First-principles data

Task: estimate the DFT (LDA) result for an atomically thin sheet of 2H-tin(IV) sulfide in P-3m1, #164 (4-layer stack).
Answer: cleavage energy 0.2 J/m^2

Q: What does DFT-PBE give for ordered Sc0.5In0.5N in P-4m2, #115?
A: The heat of formation is -0.8 eV/atom.

Q: What does PET-OMAD-S (machine-learned potential) give for InTe in Fm-3m?
A: The aggregate compressional wave velocity VP is 3.133 km/s, the S-wave velocity of the polycrystalline material is 1.567 km/s and the Debye temperature from elastic constants is 170.3 K.
When InTe (I4/mcm) is measured, the Debye temperature is 169 K (single crystal, calorimetric, T^3 term of the specific heat).

Task: estimate the r2SCAN+U result for BaNi3O4 in C2/c, #15.
Answer: calculated minimum vertical gap between the valence and conduction bands 1.71 eV

Q: What does PBEsol, at 300 K with vibrations give for antiperovskite Nd3InN?
A: The vibrationally corrected PBEsol equilibrium volume at 300 K is 24.80 Å³ per atom.
Experiment gives it a volume of 24.70 Å³/atom (diffraction).

Task: estimate the DFT-r2SCAN result for ScHfIr6 in P4/mmm.
Answer: D_calc 18.82 g/cm3, formation energy ΔEcp relative to the most competing phases 8 meV/atom, cohesive energy (E_coh) 7.39 eV/atom and DOS at the Fermi level 1.04 per eV per atom

Task: estimate the WC result for ordered Mo0.25W0.75 in Fm-3m, #225 (remark: doubtful: it includes the strain energy of another functional's geometry).
Answer: ΔE_mix vs. Im-3m Mo and Im-3m W -4.057 meV/atom

Task: estimate the DFT-r2SCAN result for KSb(PO4)2 in R-3.
Answer: V/N 14 Å³ per atom

Q: What does r2SCAN, for the best-conducting or the mean polarisation give for Zr3CdC in Pm-3m, #221?
A: The ħω at interband Im ε = 1 (best-conducting or mean polarization) is 0.77 eV and the lowest plasmon energy for the electric field along the most conductive direction or averaged over directions is 0.72 eV.

Task: estimate the r2SCAN+D4 result for Ta2O3BrCl3 in C2/m, #12 (remark: without LO-TO splitting).
Answer: maximum zone-center phonon frequency (no LO-TO splitting) 886 cm^-1

Q: What does DFT-PBE give for beryllium diboride (BeB2) in P6/mmm, #191?
A: The D_calc is 2.38 g/cm3, the cohesive energy (E_coh) is 5.29 eV/atom and the DOS at the Fermi level is 0.16 per eV per atom.
As measured, BeB2 (phase not stated) has a density of 2.42 g/cm³ (theoretical density).

Task: estimate the DFT-PBEsol result for Na2SiO3 in Cmc21.
Answer: a 10.55 Å, unit-cell edge length b 6.097 Å and cell parameter along the c axis 4.819 Å
In the lab, it shows a = 10.43, b = 6.02, c = 4.81 Å (diffraction, on the paper's own axes).

Task: estimate the r2SCAN+U result for Cs2MnO3 in I2_12_12_1, #24.
Answer: maximum local magnetic moment 2.67 μB, net magnetization 0.00 T and energy gain of the FM state over the most stable alternative spin configuration -40 meV per magnetic atom

Task: estimate the HSE06@PBE result for NaCl-type barium sulphide.
Answer: calculated band-gap energy 3.0 eV
Experiment gives BaS (Fm-3m) a band gap of 4.0 eV.

Task: estimate the PET-OMat-S (machine-learned potential) result for hcp cadmium metal in P6_3/mmc, #194 (+3% [0001]/[11-20] shear strain).
Answer: min. optical phonon freq. at Γ (imag. as negative) 21.41 cm^-1

Q: What does vdW-DF-C09 give for PbAg2S2 in P-3m1, #164?
A: The conduction-band effective mass is 0.14 mₑ.

Q: What does DFT-HSE06 give for Cs2Li2HfTe4 in C2/m, #12?
A: The calculated minimum vertical gap between the valence and conduction bands is 1.15 eV.

Task: estimate the DFT-r2SCAN result for VCrB4 in R-3m, #166.
Answer: min. optical phonon freq. 162 cm^-1, maximum zone-center phonon frequency without the nonanalytic correction 989 cm^-1 and RMS phonon frequency 567 cm^-1

Task: estimate the DFT-PBEsol result for alpha-manganese(II) telluride.
Answer: average vF 2.952 10⁵ m/s and highest spin magnetic moment among all atomic sites 4.019 μB
As measured, it has an ordered moment of 5 μB (NiAs type, for Mn).

Q: What does DFT-PBEsol give for alpha-Ga2O3 in R-3c (at 12 GPa)?
A: The single-crystal elastic constant C33 is 388.8 GPa, the single-crystal elastic constant C44 is 97.85 GPa, the νH is 0.324, the aggregate compressional wave velocity VP is 7.856 km/s, the S-wave velocity of the polycrystalline material is 4.007 km/s and the Debye temperature from elastic constants is 636.4 K.
Experiment gives Ga2O3 (C2/m) at ambient pressure a Debye temperature of 738 K. Experiment gives Ga2O3 (β, C2/m) at ambient pressure a Poisson's ratio of 0.295 (single crystal).

Task: estimate the DFT-PBEsol result for Mo2AsSb in P-6m2.
Answer: min. optical phonon freq. at Γ (imag. as negative) 156.1 cm^-1, e-ph resistivity at 300 K (I ∥ ab) 23.80 uOhm cm, ρc (phonon-limited, 300 K) 17.62 uOhm cm, e-ph coupling constant 0.334 and electron mean free path at 300 K 5.895 nm

Task: estimate the r2SCAN+rVV10 result for gallium orthoniobate (GaNbO4) in P2/c, #13.
Answer: D_calc 5.96 g/cm3, formation energy ΔEcp relative to the most competing phases -21 meV/atom and cohesive energy (E_coh) 6.16 eV/atom

Task: estimate the DFT-r2SCAN result for WVC2 in P-6m2, #187.
Answer: D_calc 9.487 g/cm3, average nearest-neighbour interatomic distance 2.040 Å, a 3.534 Å, cell parameter along the c axis 4.189 Å and ⟨dNN⟩ (V site, 4-fold coordination) 2.054 Å

Task: estimate the r2SCAN+D3 result for bismuth telluride iodide (BiTeI) in P6_3mc, #186.
Answer: total magnetic moment per atom 0.0 Bohr magnetons per atom